Calculated properties

- TaBa₂O₄ (I4/mmm): r2SCAN meta-GGA unscreened plasma frequency 3.34 eV, √⟨v_F²⟩ 4.89 ×10⁵ m/s, figure of merit ρ_0λ 22.8 ×10⁻¹⁶ Ω m², minimum plasma frequency 2.38 eV, largest principal value of ω_p 3.72 eV, ρλ product along the best axis 19.3 ×10⁻¹⁶ Ω m²
- Ni₁₂Ca₂P₇ (P6̄): r2SCAN meta-GGA lightness (L*) 76, redness (a*) -1, colour coordinate b* 10, C* value in CIELAB color space 10
- Ba₅P₂OS (Cmc2₁): r2SCAN and r2SCAN+rVV10 (remark: signs depend on the cell's orientation) ionic contribution to the Pockels coefficient r13 3.58 pm/V, ionic contribution to the Pockels coefficient r51 2.79 pm/V, ionic contribution to the Pockels coefficient r42 -1.41 pm/V, ionic contribution to the Pockels coefficient r33 3.55 pm/V, ionic contribution to the Pockels coefficient r23 -0.49 pm/V
- chalcopyrite CdSiSb₂: r2SCAN and r2SCAN+rVV10 wavenumber of the highest-lying longitudinal polar phonon 341 cm⁻¹
- CdTe (R3m): r2SCAN meta-GGA (remark: doubtful) mean electronic dielectric constant ε_∞ 7.412, zero-frequency electronic refractive index (directional average) 2.723; vs experiment: CdTe (F-43m): electronic permittivity = 7.21, refractive index = 2.6 (approximate)
- Cu₃BaSe₃ (Pm3̄n): r2SCAN+rVV10 calculated density 6.12 g/cm^3, energy relative to the most stable decomposition products 22 meV/atom, cohesive energy E_c 4.05 eV/atom, D(E_F) 0.24 per eV per atom
- Ni₂TiSi₃ (I4/mmm), (101) slab, 7.3 Å film: r2SCAN meta-GGA surface energy per unit area 1.9 J/m²
- Cs2Te5 (Cmcm): r2SCAN and r2SCAN+rVV10 wavenumber of the highest-lying longitudinal polar phonon 172 cm⁻¹
- Th4Os2Br3 (P-3m1): r2SCAN+rVV10 average volume per atom 30 Å3/atom
- Pu2C3-type Y₂C₃ (100)/tetragonal K₂HgO₂ (001): r2SCAN+rVV10 shortest nearest-neighbor distance across the interface 2.00 Å, dipole-induced potential shift at the interface 1.71 eV
- GdLaO₃ (Pnma): r2SCAN and HSE06 band center of the strongest IR absorption 291 cm⁻¹, integrated intensity of the strongest infrared absorption band 882 km/mol, sum of IR intensities 4825 km/mol, wavenumber of the highest-lying longitudinal polar phonon 607 cm⁻¹
- Sc₂La₂SrO₇ (I4/mmm): r2SCAN meta-GGA shear modulus 75.9 GPa, tensile modulus 194 GPa, Poisson ratio (ν) 0.28, calculated density 5.52 g/cm^3, bulk modulus 148 GPa, universal anisotropy index A^U 0.05
- Mo₂MgO₅ (Cmcm): r2SCAN+U (remark: without scattering by spins) κ_ph,a (300 K, r2SCAN+U BTE) 7.71 W m⁻¹ K⁻¹, b-axis lattice thermal conductivity κ_l at T = 300 K from Boltzmann transport theory at the r²SCAN+U level 6.06 W m⁻¹ K⁻¹, r²SCAN+U Boltzmann transport lattice thermal conductivity κ_lat along [001] at 300 K 6.76 W m⁻¹ K⁻¹, phonon thermal conductivity κ_ph in the direction where it is highest, from the Boltzmann equation with r2SCAN+U at 300 K 7.71 W m⁻¹ K⁻¹, average lattice thermal conductivity of the isotopically pure crystal at 300 K (BTE, r2SCAN+U) 6.91 W m⁻¹ K⁻¹
- Pb₂Rb₂O₃ (I2₁3): r2SCAN meta-GGA energy above hull (E_hull) 0.0 meV/atom, cohesive energy E_c 3.63 eV/atom, calculated density 6.25 g/cm^3, formation energy E_f calculated with spin–orbit coupling (SOC) -1.340 eV/atom
- VHgO₃ (P1̄): DFT-LDA (remark: doubtful) hole eff. mass (directional harmonic avg.) 0.993 mₑ
- BaCa2 (Immm): r2SCAN meta-GGA d ln M/d ln V 1.24, bulk modulus 12.8 GPa